Q: What unit cell volume has been measured for Mn2Mo3O8 (P63mc, 26 atoms per cell, single crystal, 300 K, single-crystal X-ray diffraction)?
A: 299 Å³.

Task: give the experimental result for Li2Pt(OH)6 (Li2Pt(OH)6 type, P-31m, 15 atoms per cell).
Answer: unit cell volume 115.7 Å³